Crystal & Symmetry & Case & Method & Remark & Result & expt. \\
\hline
MgTiNi$_2$ & P4/mmm & - & r²SCAN & - & field gradient Vzz (Mg) -0.87 ×10²¹ V/m²; field gradient's asymmetry (Mg) 0.00; quadrupole coupling size (Mg) 4.20 MHz; highest NQR line (Mg) 1.26 MHz; field gradient Vzz (Ti) 1.32 ×10²¹ V/m²; field gradient's asymmetry (Ti) 0.00 & - \\
amorphous Si$_{35.3}$La$_{6.7}$O$_{12.2}$N$_{45.8}$ & - & - & r²SCAN & a learned potential made the glass & static dielectric constant 12.285 & - \\
C15 UMn$_2$(100) surface & - & terminated by a half-occupied layer of Mn, with U beneath & r²SCAN & - & work function 3.69 eV & - \\
Rb$_2$Ni$_2$PdS$_4$ & Fmmm & - & r²SCAN & - & field gradient Vzz (Rb) -3.50 ×10²¹ V/m²; field gradient's asymmetry (Rb) 0.22; quadrupole coupling size (Rb) 11.3 MHz; highest NQR line (Rb) 5.70 MHz; field gradient Vzz (Ni) -12.1 ×10²¹ V/m²; field gradient's asymmetry (Ni) 0.45 & - \\
ordered CaMg$_{0.5}$Zn$_{2.5}$ & Cmcm & - & r²SCAN & - & resistivity times mean free path along worst axis 22.1 ×10⁻¹⁶ Ω m² & - \\
HoAsSe & Pnma & - & r²SCAN & - & elastic constant (C44) 89.7 GPa; elastic constant (C55) 43.4 GPa; elastic constant (C66) 43.5 GPa & - \\
C$_{14}$H$_{10}$CuO$_4$ & P2$_1$/c & - & HSE06 & - & sizes of the largest moments within atomic spheres (Cu) 0.75 μB & - \\
CdGePAs & P1 & - & r²SCAN & - & electron effective mass 0.06 m_e & - \\
NiGe (nickel monogermanide) & P6$_3$/mmc & - & r²SCAN & - & plasma frequency 7.37 eV; rms Fermi velocity 8.04 ×10⁵ m/s; resistivity times mean free path 7.64 ×10⁻¹⁶ Ω m²; lowest plasma frequency 5.92 eV; highest plasma frequency 8.00 eV; resistivity times mean free path along best axis 6.46 ×10⁻¹⁶ Ω m² & - \\
K$_3$Ac$_2$NpSe$_6$ & C2/m & - & r2SCAN+rVV10 & - & electron density of states mass 1.5 m_e; effective density of conduction states at 300 K 4.5e+19 per cm³; distance to the next conduction band of its spin 0.07 eV; hole mass 11 m_e; hole density of states mass 8.5 m_e; effective density of valence states at 300 K 6.2e+20 per cm³ & - \\
BiAsTe$_2$S & P2/m & with the lattice vectors of BiSbTe$_2$S & r2SCAN+D3(BJ) & - & lowest optical phonon at the zone centre (negative if imaginary) -78.37 cm⁻¹ & - \\
Y$_5$TaN$_6$ & C2/m & - & r²SCAN & - & wavelength (dip in reflectance) 580 nm; reflectance (dip in reflectance) 4 % & - \\
1T-stannic selenide & - & +2.25% [1$\bar{1}$00] uniaxial strain & HSE06+D3(BJ) & - & theoretical smallest direct gap 1.681 eV & unstrained SnSe2 (P-3m1): smallest direct gap = 1.62 eV (optical measurement) \\
Mg$_2$Hf$_4$Zr & Cmmm & - & r²SCAN & - & interband ε2 (3 eV) 12; interband ε2 (5 eV) 6.8 & - \\
Ag$_3$Zn$_8$Ga$_2$ & R$\bar{3}$m & - & r²SCAN & - & width of hyperbolic range 0.00 eV; mean interband ε2 from 800 to 2500 nm 69 & - \\
Li3AlF6 & Pna21 & Mg on Al's site, in the growth that favours it most & r2SCAN with HSE06 band edges & further charges may be stable & formation energy with Fermi level at valence band top (charge 0) 0.65 eV; formation energy with Fermi level at valence band top (charge -1) 3.97 eV & - \\